With r²SCAN+rVV10, we obtain for NdCdOBr$_3$ (P$\bar{3}$m1) (remark: 4f levels left out) a computed band gap of 3.60 eV.
Calculations on WMoS$_2$Se$_2$ (P3m1) (+1% biaxial strain in the (0001) plane) with GW (G₀W₀@PBEsol) yield a computed band gap of 1.13 eV. Experiment gives WMoS2Se2 (alloy, P63/mmc) an optical gap of 1.74 eV (nanostructure, UV-Vis absorbance).
With DFT-PBEsol, we obtain for rutile RhO$_2$ (-4.5% biaxial strain in the (110) plane) a computed band gap of 0.00 eV.
With G0W0 with spin-orbit coupling, we obtain for LiLaS$_2$ (R$\bar{3}$m) a computed band gap of 3.34 eV.
With an optimally tuned hybrid, we obtain for H$_{30}$Si$_{14}$C$_6$O$_{25}$ (P321) a computed band gap of 10.57 eV.
With DD-r²SCANH, we obtain for LiAl$_7$Si$_2$N$_{10}$ (Pca2$_1$) a computed band gap of 5.72 eV.
Calculations on Zn4Se3O (P-43m) with HSE06@PBE yield a computed band gap of 1.31 eV.
With r²SCANh, we obtain for Li4Zn3CdAs4 (P-43m) a computed band gap of 1.56 eV.
With evGW0, we obtain for CsHf(OH)$_5$ (Cm) a computed band gap of 7.98 eV.
With hybrid DFT (HSE06), we obtain for hexagonal Li$_3$P a computed band gap of 1.32 eV.
Calculations on In$_2$GaAs$_3$ (I$\bar{4}$m2) with r²SCAN0 yield a computed band gap of 1.04 eV.
Calculations on CsCuO (I4/mmm) with hybrid DFT (HSE06) yield a computed band gap of 2.46 eV.
Calculations on periclase (MgO) (-1.5% biaxial strain in the (001) plane) with hybrid DFT (HSE06) yield a computed band gap of 6.60 eV. When unstrained MgO (rocksalt, Fm-3m) is measured, the band gap is 7.5 eV (approximate value).
With hybrid DFT (HSE06), we obtain for Li$_9$BN$_4$ (C2/m) a computed band gap of 3.01 eV.
With DFT-PBEsol, we obtain for Fe$_2$CoPt (Pmmm) a computed band gap of 0.00 eV.
With DFT (r2SCAN), we obtain for V$_2$CAs (P6$_3$/mmc) a computed band gap of 0.00 eV. Measurements on it find a band gap of 0 eV (MAX phase, a metal, no gap).
Calculations on SrGaSnH (P3m1) with DFT-PBE yield a computed band gap of 0.39 eV.
With DFT (r2SCAN), we obtain for Li$_3$Ga$_2$ (R$\bar{3}$m) a computed band gap of 0.00 eV.
With hybrid DFT (HSE06), we obtain for InNbF$_6$ (R$\bar{3}$) a computed band gap of 3.89 eV.
Calculations on YScN2 (P4/mmm) with DFT (r2SCAN) yield a computed band gap of 0.39 eV.
Calculations on NbVO$_4$ (P2$_1$2$_1$2$_1$) with HSE06+D3 yield a computed band gap of 1.79 eV.
Calculations on YGaAl$_2$N$_4$ (P$\bar{4}$2m) (on the lattice of ScGaAl2N4) with GW (G₀W₀@PBE) yield a computed band gap of 3.32 eV.
With DFT (r2SCAN), we obtain for Hf$_5$NiSn$_3$ (P6$_3$/mcm) a computed band gap of 0.00 eV.
Calculations on Cu$_6$Hg$_2$Zn$_3$S$_9$ (I$\bar{4}$m2) with DFT (r2SCAN) yield a computed band gap of 0.00 eV.